Simulation summary

optB88-vdW, Reuss's bound, as under hydrostatic pressure run on CoBr2 (P-3m1) finished: bulk modulus = 23 GPa; vs measured: bulk modulus 24.9 GPa
r²SCAN+U run on LiInNpBr6 (No. 163) finished: n(Br 4p) per atom summed over filled states = 5.3, centroid of the occupied Br 4p PDOS (E_VBM = 0) = -2.31 eV
r²SCAN+rVV10 run on Ba8RhPt3 (No. 166) finished: relaxation strain of the exfoliated layer = 0.0 %, interlayer spacing in the crystal = 7.30 Å, minimum interlayer atom–atom distance = 4.76 Å
r²SCAN with HSE06 band edges run on ordered Ba1.5Ca0.5Si (No. 72), Ca_i, at the chemical potential limit most favorable to the defect (remark: further charges may be stable) finished: formation energy E_f of the defect with charge +2 for a Fermi level at the top of the valence band = 0.40 eV, formation energy E_f of the defect with charge +1 for a Fermi level at the top of the valence band = 0.73 eV, formation energy E_f of the defect with charge 0 for a Fermi level at the top of the valence band = 1.07 eV
r²SCAN+rVV10 with HSE06 band edges run on wurtzite indium monoantimonide, Sn_Sb, at the chemical potential limit most favorable to the defect finished: formation energy E_f of the defect with charge 0 for a Fermi level at the top of the valence band = 0.55 eV, formation energy E_f of the defect with charge -1 for a Fermi level at the top of the valence band = 0.57 eV
HSE06 run on CaRhF6 (No. 149) finished: theoretical Eg (direct) = 2.37 eV
r²SCAN+U run on ZnCo(PO4)(OH) (No. 2) finished: G = 31.1 GPa, tensile modulus = 79.3 GPa, Poisson's ratio ν = 0.27, ρ_calc = 3.70 g/cm3, bulk modulus −V(∂P/∂V) = 53.9 GPa, Ranganathan–Ostoja-Starzewski anisotropy index = 1.0
r2SCAN run on Ca3Y3Ge4 (No. 38) finished: worst-axis ρ0λ = 111 ×10⁻¹⁶ Ω m²
r2SCAN run on Mg3Zn2Ga (No. 123) finished: G = 21.9 GPa, tensile modulus = 58.0 GPa, Poisson's ratio ν = 0.33, ρ_calc = 4.25 g/cm3, bulk modulus −V(∂P/∂V) = 56.1 GPa, Ranganathan–Ostoja-Starzewski anisotropy index = 2.6
r²SCAN+rVV10 run on disodium tin hexahydroxide (Na2Sn(OH)6) (No. 148) finished: bulk-to-shear modulus ratio = 1.53, longitudinal acoustic velocity = 4.65 km s⁻¹, vt = 2.75 km s⁻¹, average elastic wave velocity vm = 3.04 km s⁻¹, TD = 432 K, κ_min = 1.3 W m⁻¹ K⁻¹
HSE06@PBE run on ordered Mg0.75Cd0.25F2 (No. 65), (100) biaxial strain, ε∥ = +3%, ε⊥ = 0 finished: theoretical energy band gap = 6.84 eV
r2SCAN run on Tb11Ni4In9 (No. 65) finished: plasma frequency ωp = 2.52 eV, Fermi velocity vF (rms) = 3.42 ×10⁵ m/s, ρλ = 29.1 ×10⁻¹⁶ Ω m², minimum plasma frequency = 1.70 eV, ωp,max = 3.54 eV, ρλ along the most favorable axis = 15.4 ×10⁻¹⁶ Ω m²
r2SCAN run on SrPtGeO6 (No. 163) finished: n(O 2p) per atom summed over filled states = 4.9, centroid of the occupied O 2p PDOS (E_VBM = 0) = -2.95 eV
r²SCAN+rVV10 run on Sn(101)/LuIr2(110) finished: W_sep = 3.29 J m-2, shortest distance across the interface = 2.63 Å, Φ(Sn) − Φ(LuIr2) = -0.38 eV
r2SCAN run on TiPt12Ga3 (No. 123) finished: elastic stiffness C11 = 335 GPa, elastic stiffness C12 = 197 GPa, elastic stiffness C13 = 195 GPa, elastic stiffness C33 = 332 GPa, elastic stiffness C44 = 95.7 GPa, elastic stiffness C66 = 103 GPa
MACE-MPA-0 (machine-learned potential) run on zinc tantalate (ZnTa2O6) (No. 136) finished: bulk modulus = 182 GPa
HSE06+SOC run on ordered ZrTe0.5S1.5 (No. 12) finished: intrinsic electron or hole concentration at room temperature = 1.9e+16 cm⁻³, intrinsic electron or hole concentration at 600 K = 2.4e+18 cm⁻³, intrinsic electron or hole concentration at 900 K = 1.5e+19 cm⁻³
PET-OMat-S (machine-learned potential) run on L12 TaRh3 (No. 221), Ag_Ta, on 1 of 8 sublattice sites finished: substitutional energy = 3.50 eV
r2SCAN run on In2MoO6 (No. 136) finished: G = 74 GPa, tensile modulus = 197 GPa
r²SCAN+rVV10 run on a-Si-C (36 at.% C, balance Si, mass density 2.368 g cm⁻³) (remark: a learned potential made the glass) finished: system pressure = -4.8 GPa
r²SCAN+SOC run on MnFe6Ga6 (Immm) finished: magnetic polarization J (spin only) = 1.11 T
r2SCAN run on VMoCo6 (P-6m2) finished: Weiss constant θ = -646 K
r²SCAN+D3(BJ) run on InSbS3 (No. 36) finished: mh* (harmonic average over directions) = 0.561 m_e
r²SCAN+rVV10 run on Ba2HgO2Br2 (No. 12) finished: bulk-to-shear modulus ratio = 2.44, longitudinal acoustic velocity = 3.22 km s⁻¹, vt = 1.66 km s⁻¹, average elastic wave velocity vm = 1.85 km s⁻¹, TD = 187 K, κ_min = 0.41 W m⁻¹ K⁻¹
r²SCAN+U+rVV10 run on CsVBr3 (No. 194), at T = 300 K finished: lattice thermal conductivity along the a axis within a single 100 nm grain = 0.48 W m⁻¹ K⁻¹, grain-interior phonon thermal conductivity parallel to b at 100 nm grain size = 0.48 W m⁻¹ K⁻¹, phonon thermal conductivity in the c direction inside one 100 nm grain = 1.9 W m⁻¹ K⁻¹
r2SCAN run on SiO2 (P6222) finished: density of states effective mass for electrons = 0.53 m_e, effective DOS Nc (T = 300 K) = 9.6e+18 cm⁻³, energy separation to the next conduction band = 3.27 eV, hole effective mass = 3.5 m_e, density-of-states mass md* for holes = 9.0 m_e, effective valence band density of states (300 K) = 6.8e+20 cm⁻³
r²SCAN+SOC run on calcium hexafluoroarsenate (Ca(AsF6)2) (No. 115), p-type transport (remark: The holes are so heavy that they may hop rather than move in bands, which the calculation assumes) finished: Seebeck coefficient (1e+18 cm⁻³ doping, 300 K) = 772 μV/K, Seebeck coefficient (1e+19 cm⁻³ doping, 300 K) = 573 μV/K, Seebeck coefficient (1e+20 cm⁻³ doping, 300 K) = 376 μV/K, Seebeck coefficient (1e+21 cm⁻³ doping, 300 K) = 186 μV/K
r2SCAN run on (100) Sr2Pt2Ge surface (No. 43), terminated by half a layer of Ge over Sr finished: averaged surface energy E_surf = 0.88 J m-2, azimuthally averaged mean surface stress (tensile > 0) = 1.4 N/m
r2SCAN run on BaCe2CoS5 (No. 140) finished: mean atomic volume = 23.4 A^3/atom; vs measured: volume 23.47 Å³/atom (diffraction)
r2SCAN run on In2Ga2Sn (No. 12) finished: mean atomic volume = 24.2 A^3/atom
AM05 run on Na5SbO5 (No. 12) (remark: doubtful: it includes the strain energy of another functional's geometry) finished: E_f = -1.47 eV/atom
PBEsol run on Co4Ni (No. 71), (100) biaxial strain, ε∥ = +2%, ε⊥ = 0 finished: avg. NN distance rNN = 2.436 Å, shortest center-to-vertex distance in the Ni coordination polyhedron = 2.436 Å, first-shell Ni bond distance (max.) = 2.498 Å